{"compound": "CoCuLa2O6", "space_group": "R-3", "method": "r²SCAN+U", "E_f [eV atom⁻¹]": -2.45}
{"compound": "Na2TaNbO6", "space_group": "R-3", "method": "MACE-MPA-0 (machine-learned potential)", "bulk modulus B_0 [GPa]": 134}
{"compound": "cubic BAs", "space_group": "F-43m", "system": "biaxially strained by +1.6% in the (111) plane, cell otherwise fixed", "method": "PBEsol", "average nearest-neighbour interatomic distance [angstrom]": 2.072, "shortest As nearest-neighbour distance [angstrom]": 2.072, "maximum first-shell As–neighbour separation r_max [angstrom]": 2.092}
{"compound": "rock-salt CsCl", "system": "at a pressure of 2 GPa", "method": "PET-MAD-S 1.6+D3(BJ) (machine-learned potential)", "volume [A^3/atom]": 37.7, "measured": "CsCl (Fm-3m) at ambient pressure: volume 43.24 Å³/atom (diffraction)"}
{"compound": "FeMn3YB", "space_group": "P6/mmm", "method": "r2SCAN", "net spin moment [μB per atom]": 1.83}
{"compound": "Ni4Ca4Ge3", "space_group": "Cmcm", "method": "PBE", "maximum local spin moment [μB]": 0.000}
{"compound": "VCrBeO4", "space_group": "Pnma", "method": "r2SCAN", "net spin moment [μB per atom]": 0.00}
{"compound": "TiTeSe", "space_group": "P3m1", "method": "rev-vdW-DF2", "interlayer sliding barrier (at the harder gap if there are two) [meV Å⁻²]": 1.58}
{"compound": "In3Sb2As", "space_group": "I-4m2", "method": "HSE06", "computed E_g^dir [eV]": 0.20}
{"compound": "Janus SnSSe", "space_group": "P3m1", "system": "(0001) in-plane biaxial strain of +1%", "method": "PBEsol+D3(BJ)", "strain energy per atom [meV per atom]": 1.773, "average in-plane normal stress (+ tensile, − compressive) [GPa]": 1.263}
{"compound": "HfTe3", "space_group": "Cmcm", "method": "r2SCAN", "energy width of the hyperbolic regime [eV]": 0.79, "C*": 3, "lightness index L*": 73, "colour coordinate a*": -3, "b*": 1, "smallest eigenvalue of the plasma frequency tensor [eV]": 0.52}
{"compound": "ZrCl", "space_group": "R-3m", "method": "PBE", "volume [A^3/atom]": 25.7, "measured": "volume 22.37 Å³/atom (diffraction)"}
{"compound": "ThIBr", "space_group": "R3m", "method": "r²SCAN+D4", "volumetric mass density [g/cc]": 7.08, "decomposition energy ΔE_d (compound minus competing phases) [meV per atom]": 18}
{"compound": "NbP", "space_group": "P-6m2", "method": "PBEsol", "volume [A^3/atom]": 15.6}
{"compound": "LaSeO4Br", "space_group": "C2/m", "method": "a fit to the RPA's screening (on r²SCAN's bands)", "inverse screening length μ [Å⁻¹]": 1.30}
{"compound": "NiCoSrAs2(100) slab", "space_group": "I-4m2", "system": "6.0-Å-thick slab", "method": "PBE", "remark": "doubtful", "maximum local spin moment [μB]": 0.000}